Task: estimate the r2SCAN with HSE06 band edges result for O on S's site in In2S3 (R-3c) (in the growth that favours it most) (remark: further charges may be stable).
Answer: E_f(q = +4, EF = E_VBM) -0.61 eV, E_f(q = +2, EF = E_VBM) 0.47 eV and E_f(q = 0, EF = E_VBM) 0.90 eV

Task: estimate the hybrid DFT (HSE06) result for the (110) surface of Bi3GaS6 (Cmc21) (ending in S over Bi, S and S, from the bulk band edges).
Answer: surface ionisation energy 6.4 eV

Q: What does DFT (r2SCAN) give for orthorhombic Cu2S3Si (Imm2, No. 44)?
A: The Frohlich constant for electrons is 0.272, the electron polaron binding energy is 13 meV, the polaron-renormalized electron effective mass is 0.44 mₑ, the hole Fröhlich parameter αh is 0.477, the hole-polaron binding energy Eb is 23 meV and the polaron-renormalised hole mass is 1.3 mₑ.

Task: estimate the DFT (r2SCAN) result for rhombohedral MnSc3Se6 (R3, No. 146).
Answer: elastic constant C15 13.5 GPa

Task: estimate the hybrid DFT (HSE06) result for rhombohedral GeSb2Se4 (R3m, No. 160).
Answer: calculated band gap 0.3 eV

Task: estimate the revTPSS result for cubic Ag3Mn (Pm-3m, No. 221) (remark: not the ground state).
Answer: calculated band gap 0.0 eV

Q: What does Meep, on r2SCAN with the gap of HSE06 give for Ba4MgSnNb2O12 (R-3m)?
A: The 193 nm extinction ratio as a wire-grid polarizer is 38.0 dB and the pass-axis transmittance of the wire grid at 193 nm is 25 %.

Task: estimate the DFT (r2SCAN) result for orthorhombic rhodium(III) phosphate (Imma, No. 74).
Answer: energy separation between the two highest valence bands 0.00 eV

Q: What does DFT (r2SCAN) give for tetragonal CaIrMnSi2 (I-4m2, No. 119)?
A: The formation enthalpy is -0.8 eV per atom.

Q: What does PET-OMat-S (machine-learned potential) give for Ti2ZnAl3 (Cmmm)?
A: The lowest Γ-point phonon frequency excluding acoustic modes (imaginary reported as negative) is 147.4 cm⁻¹.

Q: What does r2SCAN+rVV10 give for monoclinic C3H8N2O (P21/c, No. 14)?
A: The hole effective mass along [010] is 8.0 mₑ and the hole effective mass mh* at 4° from the (100) normal is 18 mₑ.

Task: estimate the r2SCAN with HSE06 band edges result for a F-on-Se substitution in stannite CuInSe4Zn2.
Answer: emission bandwidth at room temperature for hole capture by a center of charge -1 0.36 eV

Q: What does r2SCAN+U give for triclinic Co3Mn3Nb2O16 (P1, No. 1)?
A: The TMF is 68 K, the ΘCW is 54 K and the magnon bandwidth is 34 meV.

Q: What does DFT (r2SCAN) give for monoclinic Hf7Mg5N14Zr2 (C2/m, No. 12)?
A: The smallest principal plasma frequency ħω_p is 3.94 eV, the ratio of the second-largest to the largest principal plasma energy is 0.98, the solar absorptance of a flat surface is 52 %, the T_vis (daylight, 200 nm thick film) is 17 %, the plasmonic quality factor −ε1/ε2 at 555 nm is 0.00 and the R at 555 nm is 6 %.

Q: What does DFT (r2SCAN) give for orthorhombic silver copper sulfide (Cmcm, No. 63)?
A: The pressure derivative of the band gap is 47.6 meV/GPa, the calculated slope of Eg versus the natural logarithm of volume is -2.12 eV, the calculated slope of the minimum direct gap vs. ln(V/V0) is -2.13 eV and the bulk modulus is 44.5 GPa.

Task: estimate the DFT (r2SCAN) result for orthorhombic Ag3N5O6 (Cmc21, No. 36).
Answer: elastic constant C11 71.5 GPa, elastic constant C12 25.4 GPa, elastic constant C13 39.0 GPa, elastic constant C22 33.2 GPa, elastic constant C23 36.4 GPa and elastic constant C33 76.8 GPa

Q: What does DFT (r2SCAN) give for tetragonal AlGa2Ge (P4/mmm, No. 123)?
A: The average volume per atom is 18 A^3/atom.

Q: What does r2SCAN+rVV10 give for monoclinic molybdenyl nitrate (P21/c, No. 14)?
A: The bulk/shear modulus ratio is 1.92, the speed of longitudinal sound waves is 2.59 km/s, the transverse sound velocity is 1.44 km/s, the average sound speed v_avg is 1.60 km/s, the θ_Debye is 202 K and the lower limit of lattice thermal conductivity is 0.54 W/(m K).

Q: What does HSEsol give for Cs2CdGe3S8 (P212121)?
A: The average volume per atom is 29 A^3/atom.
Experiment gives it a volume of 28.32 Å³/atom (293 K, diffraction).

Q: What does DFT (r2SCAN) give for Al5Sn (Cmmm)?
A: The lowest Γ-point phonon frequency excluding acoustic modes (imaginary reported as negative) is 47.99 cm⁻¹.

Task: estimate the DFT (PBEsol) result for MgCd3SeSTe2 (Pm).
Answer: vL (polycrystal) 3.585 km/s, speed of sound (shear waves, polycrystal) 1.681 km/s and θD from elastic constants 182.0 K

Task: estimate the DFT (r2SCAN) result for hexagonal BaPd3Sn2 (P6mm, No. 183).
Answer: principal EFG component Vzz at the Ba site 15.2 ×10²¹ V/m², ηQ(Ba) 0.00, magnitude of CQ(Ba) 87.0 MHz, highest Ba NQR frequency 43.5 MHz, principal EFG component Vzz at the Pd site 5.83 ×10²¹ V/m² and ηQ(Pd) 0.20

Q: What does DFT (r2SCAN) give for BaCr2SnS5 (P21/c)?
A: The formation enthalpy is -1.2 eV per atom.

Task: estimate the DFT (r2SCAN) result for tetragonal GaGeTe2Ti2 (P-4m2, No. 115).
Answer: calculated band gap 0.0 eV